Calculated properties

We ran DFT (r2SCAN) on IrPd3Al4 [P4/mmm] and found that its ωp is 6.34 eV, its RMS Fermi velocity is 8.93 ×10⁵ m/s, its ρλ is 11.2 ×10⁻¹⁶ Ω m², its ωp,min is 6.22 eV, its largest principal plasma frequency is 6.58 eV and its resistivity scaling figure of merit ρλ for the best axis is 11.2 ×10⁻¹⁶ Ω m².

When TiCuZnGa [Pmmm] is calculated with DFT (r2SCAN), the ρλ along the worst axis is 19.6 ×10⁻¹⁶ Ω m².

We ran DFT (r2SCAN) on Ni3Pt2Sn4 [P3m1] and found that its density of states at the Fermi level with spin-orbit coupling is 0.43 per eV per atom.

When ordered Ba0.5Ca0.5O (102) [Pnma] is calculated with DFT (r2SCAN), the E_surf is 0.76 J m-2.

When Ba2SbBr [Fd-3m] (temperature: 300) is calculated with Boltzmann equation in r²SCAN+rVV10, the average κ_lat (r2SCAN+vdW, 300 K) is 0.99 W/m·K, the lattice thermal conductivity along the least conductive direction at room temperature (BTE, r2SCAN) is 0.99 W/m·K, the max/min LTC anisotropy at room temperature (DFT-r2SCAN + BTE) is 1.00, the mean relative phonon linewidth at room temperature (BTE, r2SCAN) is 3.00 % and the ratio of coherence conductivity κc to total lattice thermal conductivity κL at room temperature (BTE with the r2SCAN functional) is 12.00 %.

When NiTeSe3 [C2/m] is calculated with DFT (r2SCAN), the volume is 24.0 Å^3/atom.

Measurements on WB2 (P63/mmc) find a bulk modulus of 349 GPa (powder, ultrasonic). Measurements on WB2 (hexagonal) find a density of 12.75 g/cm³. We ran DFT (r2SCAN) on WB2 [Pmmn] and found that its shear modulus is 253 GPa, its elastic modulus (E) is 600 GPa, its Poisson's coefficient ν is 0.19, its crystal density is 11.9 g/cm³, its bulk modulus B is 318 GPa and its universal anisotropy index (5G_V/GR + KV/KR − 6) is 0.44.

When Ti3Zn2NiInAl2 [Amm2] is calculated with SevenNet-l3i5 (machine-learned potential), the min. optical phonon freq. at Γ (imag. as negative) is 103.6 1/cm.

We ran r²SCAN+rVV10 on SiNF [Pmn21] (at 300 K) and found that its lattice heat conductivity is 31 W/m·K, its isotopically pure lattice thermal conductivity is 32 W/m·K, its lattice thermal conductivity at a crystallite size of 100 nm is 22 W/m·K, its phonon thermal diffusivity is 14 mm²/s, its constant-volume heat capacity is 2.23 MJ/(m³ K) and its heat-capacity-weighted anharmonic linewidth-to-frequency ratio in percent is 0.82.

We ran DFT (r2SCAN) on KCu(CO3)F [Pmc21] (at 300 K) and found that its frequency at 50% cumulative lattice thermal conductivity for 100 nm grains is 64 1/cm and its frequency at 90% cumulative lattice thermal conductivity for 100 nm grains is 259 1/cm.

When PtTeO3 [C2/m] is calculated with HSE06+D3, the total magnetic moment per atom is 0.00 Bohr magnetons per atom.

We ran r²SCAN+rVV10 on MgCu2-type BaPd2 and found that its volume is 21.0 Å^3/atom.

When SiSeS [P3_221] is calculated with DFT (r2SCAN), the calculated minimum direct energy gap is 2.83 eV.

When BaPd3Ga2 [P6/mmm] is calculated with DFT (r2SCAN), the volume is 19.3 Å^3/atom.

When electrons in AgInGeS4 [I-4] is calculated with r²SCAN with spin–orbit coupling, the peak thermoelectric power factor per relaxation time at room temperature is 2.1 ×10¹⁰ W/(m K² s), the peak thermoelectric power factor per relaxation time at 600 K is 5.5 ×10¹⁰ W/(m K² s) and the peak thermoelectric power factor per relaxation time at 900 K is 9.7 ×10¹⁰ W/(m K² s).

When Ti2GaN [P6_3/mmc] is calculated with DFT (r2SCAN), the C11 is 328 GPa, the C12 is 81.4 GPa, the C33 is 302 GPa, the C44 is 130 GPa and the C66 is 123 GPa.

When BaNi3Zn2 [P6/mmm] is calculated with DFT (r2SCAN), the ε″ (interband, 0.5 eV) is 36, the ε″ (interband, 0.75 eV) is 29, the ε″ (interband, 1 eV) is 34, the ε″ (interband, 1.25 eV) is 32, the ε″ (interband, 1.5 eV) is 22 and the ε″ (interband, 2 eV) is 13.

We ran DFT (r2SCAN) on Sc10Ge3Sb3 [P-62m] and found that its electric field gradient Vzz at Ge is 7.21 ×10²¹ V/m², its electric field gradient asymmetry η at the germanium nucleus is 0.27, its absolute value of eQV_zz/h at the germanium nucleus is 34.2 MHz, its highest NQR transition frequency for Ge is 5.66 MHz, its electric field gradient Vzz at Sb is 10.5 ×10²¹ V/m² and its electric field gradient asymmetry η at the antimony nucleus is 0.09.

When La2Rh4Ge3As [P-4m2] is calculated with DFT (r2SCAN), the per-atom electron population of the occupied Ge(4s) states is 1.4, the centre of gravity of the occupied Ge 4s states with respect to the Fermi energy is -9.18 eV, the per-atom electron population of the occupied Ge(4p) states is 2.7, the centre of gravity of the occupied Ge 4p states with respect to the Fermi energy is -3.42 eV, the per-atom electron population of the occupied As(4s) states is 1.5 and the centre of gravity of the occupied As 4s states with respect to the Fermi energy is -11.84 eV.

We ran DFT (r2SCAN) on Na2Si3O7 [C2/c] and found that its volume is 10.1 Å^3/atom.

When Fm-3m PbTe(100) on I4/mmm CaO2(001) is calculated with r²SCAN+rVV10, the interface separation energy is 0.409 J m-2, the shortest interatomic distance across the interface is 3.22 Å and the interfacial dipole is 0.123 eV.

We ran r²SCAN with HSE06 band edges on an oxygen self-interstitial in Ge2ON2 [Cmc2_1] (in equilibrium with the phases into which the crystal would decompose) (remark: further charges may be stable) and found that its E_f(q = 0, EF = E_VBM) is 3.82 eV, its E_f(q = -1, EF = E_VBM) is 6.70 eV and its E_f(q = -2, EF = E_VBM) is 9.20 eV.

We ran r²SCAN+U on Mn2CrO4 [P-1] and found that its mean Bader atomic volume of manganese is 9.9 Å³, its mean Bader atomic volume of chromium is 7.7 Å³ and its mean Bader atomic volume of oxygen is 12.3 Å³.

We ran DFT (r2SCAN) on Rb2PdF4 [P4/mmm] and found that its mean Bader atomic volume of rubidium is 24.7 Å³, its mean Bader atomic volume of palladium is 18.6 Å³ and its mean Bader atomic volume of fluorine is 15.8 Å³.